We ran DFT-r2SCAN on orthorhombic Y₆AgS₄ in Cmcm and found that its mean Bader effective charge QB of Ag is -2.40 e, its mean Bader effective charge QB of Y is 1.55 e and its mean Bader effective charge QB of S is -1.73 e.
We ran DFT-r2SCAN on monoclinic NaAsTe₂ in C2/c and found that its r2SCAN-calculated ε_inf is 11.58.
We ran DFT-r2SCAN on orthorhombic Y₂Pd₅Ga₃ in Cmc2₁ and found that its resistivity × MFP, worst axis is 54.9 ×10⁻¹⁶ Ω m².
We ran AM05 on Li2CO3 in P63/mcm and found that its computed Eg^dir is 4.192 eV. Experimentally, Li2CO3 (C2/c) has an optical gap of 7.5 eV (roughly, between 7.1 and 7.6 eV by the onset's assumed shape, at 295 K, by reflection electron energy loss spectroscopy).
When rhombohedral Sc₃S₂ in R3̄m is calculated with DFT-r2SCAN, the principal component of the electric field gradient at the sulfur site is 0.59 ×10²¹ V/m², the electric field gradient asymmetry η at the sulfur nucleus is 0.00, the S quadrupolar coupling magnitude is 0.991 MHz and the max. NQR freq. (S) is 0.496 MHz.
When monoclinic Pt₃Bi₄ in C2/m is calculated with DFT-r2SCAN, the formation energy from the elements is -0.26 eV/atom.
When rhombohedral AgSn₂(PO₄)₃ in R3̄ is calculated with r²SCAN shifted to the HSE06 gap, the direct optical absorption onset E_onset at 1 μm⁻¹ is 5.66 eV, the computed offset of the absorption onset above the band gap is 1.12 eV, the direct optical absorption onset E_onset at 10 μm⁻¹ is 7.22 eV, the α at 589 nm (direct transitions only) is 0.00 per μm and the ideal PCE at 0.5 μm absorber thickness (direct transitions only) is 0.0 %.
When tetragonal Hf₂MnAl in P4/mmm is calculated with DFT-r2SCAN, the formation energy from the elements is -0.24 eV/atom.